DFT results

compound, symmetry, case, method, remark, result, lab value
CsBa2W2ReO12, P2/c, -, r2SCAN meta-GGA, -, crystal density 5.88 g/cc; energy relative to the most stable decomposition products 11 meV atom⁻¹; cohesive energy (E_coh) 6.05 eV atom⁻¹, -
SmTaO4, P2/c, -, r2SCAN meta-GGA, -, rigidity modulus 75 GPa; Young's modulus of elasticity 196 GPa, -
AlMoSbO6, P-31c, -, r2SCAN meta-GGA, -, "bulk-to-shear modulus ratio 2.10; longitudinal speed of sound 7.91 km/s; transverse wave speed cT 4.27 km/s; mean sound speed 4.77 km/s; Debye characteristic temperature 647 K; κL,min 1.9 W/m·K", -
T-NbO₄Y, -, -, MACE-MPA-0 (machine-learned potential), -, average volume per atom 13.0 Å³ per atom, NbO4Y (C2/c): volume 12.22 Å³/atom (diffraction)
orthorhombic In₂O₁₂W₃(100), -, 13.5 Å thin film, HISS, -, surface IP 10.02 eV, -
monoclinic Cl₆K₂RbTl₃, "C2/m, #12", -, r²SCAN+rVV10, -, rigidity modulus 8.3 GPa; Young's modulus of elasticity 22.2 GPa; Poisson ratio (ν) 0.33; crystal density 4.27 g/cc; B 22.1 GPa; universal anisotropy index A^U 5.6, -
tetragonal CoSnTi₄, "P4/mcc, #124", -, r2SCAN meta-GGA, -, mean Ti spin magnetic moment including the spin polarization it induces 0.51 μB, -
GaAs/Al0.125Ga0.875As on GaAs(110), -, -, HSE06+SOC, -, conduction band lineup (Al₀.₁₂₅Ga₀.₈₇₅As measured from GaAs) 0.063 eV; valence band lineup (GaAs measured from Al₀.₁₂₅Ga₀.₈₇₅As) 0.073 eV; calculated energy gap of GaAs 1.304 eV; calculated energy gap of Al₀.₁₂₅Ga₀.₈₇₅As 1.441 eV, -
tetragonal In₄MgY₅, "P4/mmm, #123", -, r2SCAN meta-GGA, -, "Drude plasma frequency 2.96 eV; Fermi-surface rms average of vF 4.19 ×10⁵ m/s; ρ0 × λ 25.9 ×10⁻¹⁶ Ω m²; smallest intraband plasma frequency 2.09 eV; ωp,max 3.30 eV; ρλ product along the best axis 21.3 ×10⁻¹⁶ Ω m²", -
RhBr3, C2/m, -, r²SCAN+rVV10 and r²SCAN, -, electron polaron coupling constant α 0.375; e⁻ polaron binding energy 8.0 meV; electron effective mass including polaronic renormalisation 1.2 m₀; hole Fröhlich coupling constant 0.463; hole polaron stabilization energy 9.6 meV; hole effective mass including the polaron correction 1.8 m₀, -
Ba2Al7Sn, P-4m2, -, r2SCAN meta-GGA, -, "Drude plasma frequency 4.53 eV; Fermi-surface rms average of vF 8.92 ×10⁵ m/s; ρ0 × λ 22.8 ×10⁻¹⁶ Ω m²; smallest intraband plasma frequency 1.81 eV; ωp,max 5.40 eV; ρλ product along the best axis 16.4 ×10⁻¹⁶ Ω m²", -
Ti3Ge, I-4, "(101) surface, ending in Ti over Ge", r2SCAN meta-GGA, -, workfunction 3.79 eV, -
orthorhombic LaRh₃Si₂, "Imma, #74", -, r2SCAN meta-GGA, -, orbital-resolved DOS at EF for La 5d (eV⁻¹ per La atom) 0.19; orbital-resolved DOS at EF for La 4f (eV⁻¹ per La atom) 0.026; orbital-resolved DOS at EF for Rh 4d (eV⁻¹ per Rh atom) 0.13; orbital-resolved DOS at EF for Si 3p (eV⁻¹ per Si atom) 0.10, -
Mo on BeTe(110), -, -, r²SCAN with HSE06 band edges, this method failed a lab check: a barrier's change between two contacts on one III–V crystal; this method failed a lab check: a barrier's change between two nitrides or other such compounds on Si or Ge, electron injection barrier 1.45 eV; hole injection barrier 0.957 eV, -
tetragonal CeCrO₆Ti, "P4₂nm, #102", -, r²SCAN+U, -, average volume per atom 11.7 Å³ per atom, -
monoclinic LuMg₃N₃O₃Y₂, "C2/m, #12", -, AM05, doubtful, harmonic mean of the directional hole effective masses 0.275 m₀, -